Calculated properties

With r²SCAN+rVV10, we obtain for Cs2PaCl6 (cesium hexachloroprotactinate(IV)) in #225 a 5p orbital population per Cs atom (occupied states) of 6.0, a VBM-referenced center of mass of the occupied Cs 5p partial DOS of -8.96 eV, a 6d orbital population per Pa atom (occupied states) of 2.2, a 5f orbital population per Pa atom (occupied states) of 1.8, a VBM-referenced center of mass of the occupied Pa 5f partial DOS of -1.68 eV and a 3p orbital population per Cl atom (occupied states) of 5.4.
Calculations on Mg3Zn4 in #176 with r2SCAN yield an absorption cross section per particle volume (C_abs/V) for a small sphere immersed in water, 400 to 700 nm of 5.3 μm²/μm³ and an absorption cross section per particle volume (C_abs/V) for a small sphere immersed in water, 700 to 1350 nm of 1.5 μm²/μm³.
With PBEsol, we obtain for TiNbRu2Co2 in #44 a N(E) within ~0.2 eV of E_F of 1.216 states/eV per atom.
With r2SCAN, we obtain for VC (vanadium monocarbide) in #194 a net magnetization of 0.0 μB per atom.
With r²SCAN+rVV10, we obtain for Ta2O3(OH)4·5H2O in #5 a net magnetization of 0.0 μB per atom.
Calculations on the (110) facet of Ca5InAl2 in #140 (terminated by half a layer of Ca over Al) with r2SCAN yield a work function Φ of 3.2 eV.
With r²SCAN+U, we obtain for CsNiO2 in P622 a net magnetization of 0.0 μB per atom.
With r²SCAN+rVV10, we obtain for P63/mmc Ti2AlC(0001) on Ia-3 Dy2O3(110) a shortest nearest-neighbour distance across the interface of 2.01 Å and a dipole potential step across the interface of 3.35 eV.
With r2SCAN, we obtain for NbNi3Pt4 in #139 a computed E_gap with SO coupling of 0.00 eV.
With HSE06, we obtain for P-site S in Ba3Si4P6 in #11 (Wyck. 4f, x/a = 0.29, y/b = 0.0, z/c = 0.18) a (+1/0) thermodynamic transition level above the valence band edge of 1.08 eV and a (+1/0) thermodynamic transition level below the conduction band edge of 0.00 eV.
Calculations on Sr2Al2SiO7 in #4 with r2SCAN yield a maximum Pockels coefficient r_max of 0.34 pm/V, a max. electro-optic FOM (n³r) of 1.59 pm/V and a maximum electro-optic figure of merit n³r/ε (ε along the field) of 0.22 pm/V.
Calculations on Bi6OsO12 in #148 with HSE06 yield a largest absolute integrated magnetization in any Os atomic sphere of 0.89 μ_B.
Calculations on sillenite bismuth silicon oxide with r2SCAN yield a computed smallest direct gap including spin–orbit coupling (SOC) of 2.76 eV.
With r2SCAN, we obtain for NdZn5 in #191 a (1/ρ)(dρ/dT) at 300 K of 0.35 % per K, a 77 K resistivity of 5.3 μΩ cm, a lowest 8 nm nanowire resistivity among the three axes at 300 K of 30 μΩ cm, a current-weighted average electron MFP ⟨ℓ⟩ at 300 K of 6.8 nm, a τ_Drude (300 K) of 8.6 fs and an electronic thermal conductivity LσT at 300 K (Wiedemann–Franz) of 27 W/mK.
Calculations on H at an interstitial site in SrCaF4 in #166 with HSE06 yield a (+1/-1) thermodynamic transition level above the valence band edge of 6.03 eV and a (+1/-1) thermodynamic transition level below the conduction band edge of 3.01 eV.
With r²SCAN+rVV10, we obtain for Sr2CdSbP in Cmc21 a mean Bader charge on strontium atoms of 1.42 e, a mean Bader charge on cadmium atoms of 0.23 e, a mean Bader charge on antimony atoms of -1.50 e and a mean Bader charge on phosphorus atoms of -1.57 e.
With r2SCAN, we obtain for ScMn3Rh4 in #229 a bare intraband plasma frequency ħω_p of 5.08 eV, an energy of the lowest plasmon mode of 9.62 eV, a negative of the ratio of the real to the imaginary part of the permittivity at 633 nm of 0.20, a solar absorptance of an opaque sample of 42 %, a visible transmittance T_vis at a film thickness of 10 nm of 30 % and a mean imaginary part of the interband dielectric function from 800 to 2500 nm of 26.
Experiment gives UAs2 (P4/nmm) an ordered moment of 1.61 μB (for U, give or take 0.11, by neutron diffraction). Calculations on UAs2 (uranium diarsenide) in #62 with AM05 yield a N(E) within ~0.4 eV of E_F of 1.951 states/eV per atom, a spin polarization ratio near the Fermi energy of 74.29 % and a maximum atom-resolved spin moment of 1.818 μ_B.
With r2SCAN, we obtain for melt-quenched amorphous Si–Ta–Sc–O (15.3 at.% Si, 10.8 at.% Ta, 6.5 at.% Sc and 67.4 at.% O) (remark: a learned potential made the glass) an energy of formation (E_form) of -3.047 eV per atom.
Calculations on NiAgCu3 in #44 (-3% biaxial strain parallel to (001)) with HSE06 yield a N(E) within ~0.2 eV of E_F of 0.287 states/eV per atom, an E(ε) − E(0) of 8.941 meV atom⁻¹ and a mean in-plane stress σ_∥ (positive = tensile) of -3.057 GPa.
With r2SCAN, we obtain for La6Ge2RuS14 in P3 a principal EFG component V_zz at the Ru site of -0.81 ×10²¹ V/m², a Ru-site field-gradient asymmetry parameter of 0.00, an absolute value of the nuclear quadrupole coupling constant of ruthenium of 9.04 MHz and a maximum ruthenium nuclear quadrupole resonance (NQR) frequency of 2.71 MHz.
Calculations on the (100) facet of BaSrMg2 in #225 (terminated by half a layer of Mg over BaSr) with r2SCAN yield a vertical relaxation of surface magnesium (negative towards the centre of the slab) of -0.04 Å.
Calculations on ScMgRh2 in #123 with r2SCAN (remark: metallic, and in good metals electrons carry most of the heat) yield a ratio of bulk to shear moduli (K/G) of 2.07, a longitudinal wave velocity of 5.56 km/s, a shear wave velocity of 3.01 km/s, a Debye-averaged speed of sound of 3.36 km/s, a T_D of 401 K and a minimum phonon thermal conductivity of 1.0 W/mK.
With r²SCAN shifted to the HSE06 gap, we obtain for Mn3Ga2Cr12Se24 in #119 a computed absorption onset energy minus bandgap of 0.47 eV, a direct absorption edge (α = 10 μm⁻¹) of 1.91 eV, a linear absorption coefficient (direct transitions, 589 nm) of 18 per μm and a maximum theoretical PV efficiency for a 0.5-micrometer-thick absorber (direct absorption only) of 20.1 %.